Calculated properties

## Al1 La2 Mg16 (R3m)
r2SCAN results
shortest Mg–Al distance: 2.92 Å
nearest-neighbour spacing d(Mg–Mg): 2.95 Å
shortest La–Al distance: 3.38 Å
shortest La–Mg distance: 3.62 Å

## platinum(IV) oxide (Cmce)
r²SCAN+rVV10 results
energy above the convex hull: 83 meV per atom
cohesion energy: 4.53 eV/atom
density: 10.6 g/cm³
SOC-corrected formation energy: -0.615 eV/atom
lab value: PtO2 (phase not stated): density = 10200 kg/m³ (298 K), formation enthalpy = -133.98 kJ/mol (298 K)

## CaLaSiPS6 (R3)
r2SCAN results
magnetization M: 0.0 μB per atom

## Ca1 Pd3 Sn2 (Pnma)
r2SCAN results
(ρλ)_max (worst transport axis): 35.8 ×10⁻¹⁶ Ω m²

## CsTl2MnCl5 (I4/mcm)
r²SCAN+U+rVV10 shifted to the HSE06 gap results
n(0): 1.91
clamped-ion dielectric permittivity ε(∞): 3.64
n(589 nm): 1.96
optical birefringence (λ → ∞): 0.027
589 nm birefringence: 0.033
constringence: 25

## InS (Pnnm)
GW (G0W0 from r²SCAN) results
computed E_g (direct): 2.68 eV
VBM quasiparticle weight Z: 0.76
spectral weight of the quasiparticle peak at the CBM: 0.79
computed energy gap including spin-orbit interaction: 2.37 eV
computed E_g^dir (with SOC): 2.68 eV
lab value: smallest direct gap = 2.58 eV (orthorhombic, single crystal, 10 K, optical absorption), band gap = 1.9 eV (single crystal, 300 K, optical measurements)

## zircon-type LuVO4 (I41/amd)
r²SCANh results
ΔE_f: -3.3 eV/atom

## Fe1 O4 Zn1 (P2/c)
r2SCAN results
shear elastic modulus: 65 GPa
modulus of elasticity in tension: 172 GPa

## rhombohedral YOF (R-3m)
r2SCAN results
average Y vibrational frequency ω_av: 195 1/cm
average O vibrational frequency ω_av: 429 1/cm
average F vibrational frequency ω_av: 284 1/cm

## melt-quenched amorphous Te-Si (32 at.% Si, balance Te)
r2SCAN results
remark: a learned potential made the glass
static relative permittivity: 10.871

## Ni9 Pd1 V2 (P4/mmm)
r2SCAN results
(ρλ)_max (worst transport axis): 45.1 ×10⁻¹⁶ Ω m²

## C₃₀H₃₀N₄O₈ (P-1)
r²SCAN+rVV10 results
m_e* at 5° from a: 2.2 m₀
m_e* (11° from [01−1]): 4.5 m₀
m_e* (12° from [1−1−1]): 31 m₀

## F6 Pb1 Pt1 (R-3m), n-type carriers
r²SCAN + spin-orbit coupling results
thermoelectric power (TEP) at 900 K with doping of 1e+18 per cubic centimetre: -634 uV/K
thermoelectric power (TEP) at 900 K with doping of 1e+19 per cubic centimetre: -437 uV/K
thermoelectric power (TEP) at 900 K with doping of 1e+20 per cubic centimetre: -252 uV/K
thermoelectric power (TEP) at 900 K with doping of 1e+21 per cubic centimetre: -126 uV/K

## Ge4 Ir3 Mn1 Sr2 (P-4m2)
r2SCAN results
mean atoms-in-molecules (AIM) charge on Sr: 1.40 e
mean atoms-in-molecules (AIM) charge on Mn: 0.61 e
mean atoms-in-molecules (AIM) charge on Ir: -1.19 e
mean atoms-in-molecules (AIM) charge on Ge: 0.04 e

## Ag(PF6)2 (P-1)
r²SCAN+rVV10 results
m_e* at 5° from b: 14 m₀

## Bi4 Mg1 Ni2 (Cmcm)
r²SCAN+rVV10 results
real part of the dielectric function at 633 nm: 2.3
imaginary permittivity ε″ at 633 nm: 19